DFT results

MnPd (Pm-3m, cubic) by B3LYP (remark: in its own antiferromagnetic order) => net magnetization 0.0 μ_B/atom
Ta2O3F3 (Pm-3m) by r2SCAN (remark: the magnetic order is undecided) => net magnetization 0.0 μ_B/atom
Co2MnPdRu2 (P4mm, tetragonal), on the lattice of MnFe2PdCo2 by HSE06 => net magnetization 2.0 μ_B/atom
manganese tetrafluoroborate (Pnma, orthorhombic) by r2SCAN+U => net magnetization 0.0 μ_B/atom
nickel titanium oxide (R32, rhombohedral), -1.5% biaxial strain in the (0001) plane by PBEsol (remark: not the ground state) => net magnetization 0.4 μ_B/atom; vs expt.: unstrained NiTiO3 (R-3): saturation moment per atom = 0.446 μB (in a saturating field, 1.5 K, pulsed-field magnetisation)
H4Na2Pt (I4/mmm, tetragonal) by PBE0 => net magnetization 0.0 μ_B/atom
AuO4ScSr2 (I4/mcm, tetragonal) by r2SCAN => net magnetization 0.0 μ_B/atom
GaGe2Sr5 (I4/mcm, tetragonal) by r2SCAN => net magnetization 0.0 μ_B/atom
Ni9S10 (P-1, triclinic) by r2SCAN => net magnetization 0.0 μ_B/atom
I6InNa2Pu (R3, rhombohedral) by r2SCAN+U => net magnetization 0.5 μ_B/atom
Cu4EuGa (Cmmm, orthorhombic) by r2SCAN => net magnetization 0.0 μ_B/atom
CsFeH7Mg (C2, monoclinic) by r2SCAN => net magnetization 0.0 μ_B/atom
F2H4MnO2 (C2/m, monoclinic) by LDA+U => net magnetization 0.6 μ_B/atom
C4AF (Ima2, orthorhombic) by r2SCAN+U => net magnetization 0.0 μ_B/atom
FeIr2 (C2/m), spins up-up-down by PBEsol => net magnetization 0.2 μ_B/atom
CaPuO4 (R-3m), (11-20) surface, 3.8 Å film by PBEsol => net magnetization 0.3 μ_B/atom